Computed values

AcCoGeH (P4/nmm, #129) by r2SCAN => calculated band gap with spin-orbit coupling 0.00 eV
CaMgPt2P2 (Pmc21) by r2SCAN => interband ε2 (0.5 eV) 2.9, interband ε2 (0.75 eV) 3.0, interband ε2 (1 eV) 6.1, interband ε2 (1.25 eV) 7.0, interband ε2 (1.5 eV) 8.2, interband ε2 (2 eV) 20
BaTi2O5 (barium dititanate) (C2/m, #12) by r2SCAN => formation energy -3.4 eV per atom
La2CuSnO6 (P21/m, #11) by r2SCAN => elastic constant (C44) 66.5 GPa, elastic constant (C55) 43.2 GPa, elastic constant (C66) 75.6 GPa, elastic constant (C15) 6.9 GPa, elastic constant (C25) 1.0 GPa, elastic constant (C35) 4.7 GPa
Ti4CrIn3 (P4/mmm) by r2SCAN => plasma frequency 3.09 eV, rms Fermi velocity 3.42 ×10⁵ m/s, resistivity times mean free path 18.5 ×10⁻¹⁶ Ω m², lowest plasma frequency 1.72 eV, highest plasma frequency 3.59 eV, resistivity times mean free path along best axis 14.1 ×10⁻¹⁶ Ω m²
ReTeS (F-43m, #216) by r2SCAN => volume 22 Å³ per atom [experiment: volume 21.11 Å³/atom (296 K, diffraction)]
MgRh6Ge3P (P-6m2, #187) by r2SCAN => states at the Fermi level 0.38 per eV per atom
Ga7AlS8 (P3m1, #156), +2% biaxial strain in the (0001) plane by LDA => mean electron effective mass 0.21 electron masses